DFT results

According to r2SCAN+rVV10 with HSE06 band edges, a fcc Pt(100)/orthorhombic CoAsS(010) Schottky contact (remark: this method failed a lab check: a barrier's change between two metals on one substrate) has an electron Schottky barrier of 0.993 eV and a hole Schottky barrier of 0.792 eV.

According to r2SCAN, the silver copper vanadium oxide Ag$_{2}$CuVO$_{4}$ (#9) has a volume per atom of 13 Å³/atom.

At the r2SCAN+rVV10 level, LaHfRh intermetallic (#62) shows a magnetic moment of 0.0 Bohr magnetons per atom.

According to HSE06 + spin-orbit coupling, n-type carriers in silver indium aluminum selenide Ag$_{2}$InAlSe$_{4}$ (#82) has a thermoelectric power (TEP) at 900 K with doping of 1e+18 per cubic centimetre of -394 uV/K, a thermoelectric power (TEP) at 900 K with doping of 1e+19 per cubic centimetre of -206 uV/K and a thermoelectric power (TEP) at 900 K with doping of 1e+20 per cubic centimetre of -72 uV/K.

At the PET-OMat-S (machine-learned potential) level, the bismuth telluride Bi$_{2}$Te$_{3}$ (#109) shows a volume per atom of 41 Å³/atom. Experiment gives Bi2Te3 (R-3m) a volume of 33.95 Å³/atom (diffraction).

According to r2SCAN, the dilute limit of Bi doping in chromium nickel silicide CrNiSi (#62) (remark: it replaces Si) has a solution energy referenced to the solute chemical potential at saturation of 2.15 eV and a volume change of 16.8 Å³ per solute atom.

At the r2SCAN level, the gadolinium bismuth oxide Gd$_{3}$BiO$_{3}$ (#12) shows an electron effective mass m$_{n}$* (density of states) of 3.2 m_e, an effective density of states in the conduction band at 300 K of 1.5e+20 cm^-3, a ΔE to next CB (same spin) of 0.03 eV, a hole mass of 0.34 m_e, a hole DOS mass m$_{dh}$ of 1.6 m_e and an effective density of states in the valence band at 300 K of 5.2e+19 cm^-3.

According to r2SCAN, the barium copper scandium oxide Ba$_{4}$Cu$_{2}$Sc$_{2}$O$_{9}$ (#69) has a highest lattice vibrational frequency of 730 cm-1, a first moment of the normalized phonon density of states of 267 cm-1, a Debye temperature θ$_{D}$ from the average phonon frequency of 512 K, a widest phononic band gap of 0 cm-1, a zero-point energy correction of 49.7 meV per atom and a specific heat at constant volume at 298 K of 0.394 J g⁻¹ K⁻¹.

According to r2SCAN, Nb$_{4}$RuPt$_{3}$ intermetallic (#47) has a magnitude of C$_{Q}$(Ru) of 8.92 MHz and a position of the highest-frequency peak in the ruthenium NQR spectrum of 2.46 MHz.

At the PET-MAD-S 1.6 (machine-learned potential) level, MgHg2Be2Te5 (R3m) (at 4 GPa) shows a volume per atom of 28 Å³/atom.

At the PBEsol level, TiAuGa$_{2}$ intermetallic (#123) shows a calculated E$_{gap}$ of 0.0 eV.

According to TASK, Mg4ZnSe5 (Cmc21) has a calculated E$_{g}$^dir − E$_{g}$ (TASK) of 0.00 eV.

According to r2SCAN, Ti$_{2}$In$_{5}$ intermetallic (#127) has a root-mean-square displacement of titanium along the c axis at 298 K of 0.081 Å, a 298 K rms displacement ⟨u_⊥c²⟩^(1/2) of titanium atoms of 0.077 Å, a root-mean-square displacement of indium along the c axis at 298 K of 0.088 Å and a 298 K rms displacement ⟨u_⊥c²⟩^(1/2) of indium atoms of 0.090 Å.

At the r2SCAN level, N3 P1 Ti1 (#38) shows an effective mass of holes in the c direction of 0.77 m_e, a m$_{h}$* (∥ b) of 0.84 m_e and a hole eff. mass (a direction) of 8.4 m_e.

According to r2SCAN, Hf$_{3}$Rh$_{2}$Pd$_{5}$Ag$_{10}$ intermetallic (#123) has a bulk resistivity at room temperature of 21 μΩ-cm.

According to r2SCAN+rVV10, I4/mmm TiAl3(001) on Pm-3m BaSnO3(100) has a shortest nearest-neighbour distance across the interface of 1.77 Å and an interfacial dipole energy of 0.676 eV.